tetragonal Be3O4Zn (I-42m, tetragonal) by HSE06 -> calculated least direct gap 6.37 eV, calculated band gap with spin-orbit coupling 6.37 eV
hexagonal Ni12Pd2Si7 (P-6, hexagonal) by r²SCAN -> unscreened plasma energy of free electrons 4.12 eV, least unscreened plasma energy over polarisations 3.68 eV, lowest plasmon 19.12 eV, sunlight absorbed by an opaque piece 44 %, daylight through a 10 nm film 25 %, width of hyperbolic range 0.00 eV
monoclinic NNbO7Rb4Sr2Zr (Pc, monoclinic) by an estimate of Ce³⁺'s light (r²SCAN+U ΔSCF and a learned potential's force constants, scaled to measurement) -> estimated energy of Ce³⁺'s 5d-4f emission 1.81 eV
orthorhombic H8LiN3 (C2221, orthorhombic) by r²SCAN+rVV10 -> electrons per atom (filled shells, N 2p) 4.4, band centre from the valence band top (filled shells, N 2p) -4.50 eV, electrons per atom (filled shells, H 1s) 0.5, band centre from the valence band top (filled shells, H 1s) -6.87 eV
monoclinic C11H12F2O4 (C2, monoclinic) by r²SCAN+rVV10 -> distance to the next valence band 0.03 eV
cubic ordered Ge0.125Si0.875 (P-43m, cubic), hole transport by HSE06 with spin–orbit coupling -> Seebeck coefficient at 900 K (doping 1e+18 per cm³) 610 μV/K, Seebeck coefficient at 900 K (doping 1e+19 per cm³) 452 μV/K, Seebeck coefficient at 900 K (doping 1e+20 per cm³) 259 μV/K, Seebeck coefficient at 900 K (doping 1e+21 per cm³) 97 μV/K
Mn(HSO4)2 (P21/c) by r²SCAN+U -> distance to the next valence band of its spin 0.12 eV
hexagonal MgNa2Sn (P63/mmc, hexagonal) by r²SCAN -> shear modulus 21.1 GPa, Young's modulus 49.8 GPa, Poisson ratio 0.18, density 2.85 g/cm³, hydrostatic bulk modulus 24.7 GPa, universal anisotropy index 0.60
monoclinic Cl4Cu4I2RbTl (Pm, monoclinic) by PBEsol -> formation energy -0.77 eV per atom
triclinic C9H24Cl2N2O (P-1, triclinic) by r²SCAN with spin–orbit coupling -> valence spin splitting 0.00 meV, valence spin splitting coefficient α 0.00 eV Å, conduction spin splitting 0.00 meV, conduction spin splitting coefficient α 0.00 eV Å
orthorhombic BiSnTe2 (Cmcm, orthorhombic) by r²SCAN+rVV10 -> mean Bader charge (Bi) 0.47 e, mean Bader charge (Sn) 0.66 e, mean Bader charge (Te) -0.57 e
chalcopyrite CuGaTe2, uniaxial strain ∥ [100]: +2% by PBEsol -> lowest optical phonon at the zone centre (negative if imaginary) 55.82 cm⁻¹
SrYNO (P4/mmm) by LDA (remark: doubtful) -> mean electron effective mass 0.20 electron masses
tetragonal Ge2LaNi2 (I4/mmm, tetragonal) by r²SCAN -> field gradient Vzz (La) -1.83 ×10²¹ V/m², field gradient's asymmetry (La) 0.00, quadrupole coupling size (La) 9.12 MHz, highest NQR line (La) 1.95 MHz, field gradient Vzz (Ni) 0.61 ×10²¹ V/m², field gradient's asymmetry (Ni) 0.00
cubic Pd7Zn (Fm-3m, cubic) by r²SCAN -> states at the Fermi level per eV per atom of its element (Pd 4d) 1.43, states at the Fermi level per eV per atom of its element (Zn 3d) 0.005
BaHfS3 (Pnma) by GW (G₀W₀@r²SCAN) -> calculated band gap 2.44 eV
NiAu (P4/nmm), (001) surface, 20.8 Å film by PBEsol -> work function 5.09 eV
monoclinic O4PTi (C2/c, monoclinic) by r²SCAN+U -> net magnetic moment 0.17 μB per atom
tetragonal Bi2U (P4/nmm, tetragonal) by r²SCAN+rVV10 -> states at Fermi level with spin-orbit coupling 0.73 per eV per atom
PbS(100) (Fm-3m)/Ba2SnO4(001) (I4/mmm) junction, coincidence cell 2 by r²SCAN+rVV10 -> work of separation 0.502 J/m², shortest distance across 2.47 Å, interface dipole 1.61 eV
cubic In2O3, H–C defect pair (H_{i}–C_{O}) by HSE06 (remark: shallow levels aren't counted) -> lowest stable charge -1 e
monoclinic LaO9Ta3 (C2/m, monoclinic), mobile electrons by HSE06 with spin–orbit coupling -> highest power factor over relaxation time (300 K) 9.3 ×10¹⁰ W/(m K² s), highest power factor over relaxation time (600 K) 24 ×10¹⁰ W/(m K² s), highest power factor over relaxation time (900 K) 37 ×10¹⁰ W/(m K² s)
CoNiSi4 (P4/mmm), (101) surface by r²SCAN (remark: on (101), O next to Si, H to Ni) -> barrier to splitting adsorbed H2O in r2SCAN 0.45 eV, barrier to splitting gaseous H2O in r2SCAN 0.23 eV, transition-state energy for splitting H2O in r2SCAN 0.23 eV
Sr3TeS2 (Immm), F on S's site by HSE06 -> transition level above valence band (+1/0) 2.61 eV, transition level below conduction band (+1/0) 0.04 eV